DFT results

When Ce2Zn6Ge3 in P-62m is calculated with r²SCAN, the 5d orbital population per Ce atom (occupied states) is 2.5, the normalized first moment of the occupied Ce 5d projected density of states about EF is -2.92 eV, the 4f orbital population per Ce atom (occupied states) is 1.2, the normalized first moment of the occupied Ce 4f projected density of states about EF is -0.46 eV, the 3d orbital population per Zn atom (occupied states) is 10 and the normalized first moment of the occupied Zn 3d projected density of states about EF is -8.02 eV.

When Zn4Sn2SeS3Cl8 in P2/c, monoclinic (gap: HSE06, wavelength: 589, thickness: 500) is calculated with an independent-particle absorption spectrum (r2SCAN, shifted to HSE06's gap), the calculated energy of the absorption threshold above the fundamental gap is 0.40 eV, the RI at 589 nm is 2.04 and the birefringence (λ = 589 nm) is 0.023.

We ran PBEsol on LaCoO3 in R-3c and found that its volume per atom is 11 Å³/atom. Measurements on LaCoO3 (Pm-3m) find a volume of 11.15 Å³/atom (diffraction).

We ran LDA on Sb substituting for S (site 4 of 4) in CsCrP2S7 in C2, monoclinic (sublattice concentration 1/28) (remark: doubtful) and found that its total magnetic moment per cell is 11 μB and its maximum local spin moment is 3.148 μB.

We ran r2SCAN+rVV10 on CsRbK2OI2 in I4mm, tetragonal and found that its electric field gradient Vzz at O is -1.48 ×10²¹ V/m², its EFG asymmetry parameter η at the O site is 0.00, its magnitude of CQ(O) is 0.915 MHz and its highest nuclear quadrupole resonance frequency of oxygen is 0.274 MHz.

When Ge8Si7C in R3m is calculated with PBEsol, the G_VRH is 55.14 GPa, the Young's modulus E in the Hill approximation is 135.9 GPa, the C11 is 159.6 GPa, the C12 is 50.50 GPa, the C13 is 38.70 GPa and the C33 is 186.8 GPa.

When NaLi2PO4 in Pnma (at 600 K) is calculated with r²SCAN, the cubic anharmonic force as a percentage of the harmonic force at classical thermal displacements is 21, the four-phonon share of heat-carrying phonon scattering in per cent is 26 and the percentage contribution of tunneling to thermal conductivity is 34.

When MgNiBe4 in F-43m is calculated with r²SCAN, the calculated E_gap is 0.0 eV.